Compound; Space group; Case; Functional; Calculated band gap [eV]; lab value
BBeTi; P63/mmc, No. 194; -; r2SCAN meta-GGA; 0.00; -
AlAs; -; +1.5% (110) biaxial strain, out-of-plane dimension fixed; HSE03; 1.91; unstrained AlAs (F-43m): band gap 2.16 eV (298 K)
NaCl-type BrNa; -; biaxial ε∥ = +1%, (111) plane; GW (G0W0@LDA); 6.52; unstrained BrNa (Fm-3m): band gap 7.1 eV
α-GeSe; Pnma, No. 62; -; LDA (VWN); 0.78; band gap 1.08 eV (powder, optical reflectance)
MgAl2O4 spinel; Fd-3m; at 3 GPa; PBE+D3; 5.50; -
NiAs-type CuSn; -; -; DFT-LDA; 0.00; -
Ir; -; biaxial ε∥ = -1.5%, (001) plane; DFT (PBE); 0.00; unstrained Ir (Fm-3m): band gap 0 eV (a metal, no gap)
K3P7S19; P21, No. 4; -; r2SCAN+rVV10; 2.14; -
Cd2O4Pb; I4/mmm, No. 139; -; WC; 0.00; Cd2O4Pb (amorphous): optical gap 1.8 eV
Ag2PbS2; P-3m1, No. 164; using the BaAg2S2 cell parameters; DFT-LDA; 0.16; -
S2Sr; I4/mcm, No. 140; -; HSE06 hybrid DFT; 2.36; S2Sr (C2/c): band gap 2.47 eV (nanostructure, diffuse reflectance)
FLi; -; -; revPBE; 9.32; band gap 14.2 eV
CCuNS; P63mc, No. 186; -; HSE06 hybrid DFT; 3.20; band gap 3.6 eV
B6CdO10; C2, No. 5; -; HSE06 hybrid DFT; 5.66; -
BrLi3S3Ti; Pmm2, No. 25; -; GW (G0W0@r2SCAN); 2.29; -
chalcopyrite GeP2Zn; I-42d, No. 122; -; evGW0; 2.07; band gap 2.0 eV (single crystal, absorption edge and electroreflectance)